| compound | space group | case | method | cell volume per atom [Å3/atom] | measured |
|---|---|---|---|---|---|
| zinc-blende boron monophosphide | - | under an applied pressure of 6 GPa | DFT (PBEsol) | 11.2 | BP (F-43m) at ambient pressure: volume = 11.68 Å³/atom (diffraction) |
| CoFe<sub>5</sub> | Cmmm, No. 65 | - | PET-OMat-S (machine-learned potential) | 11.5 | - |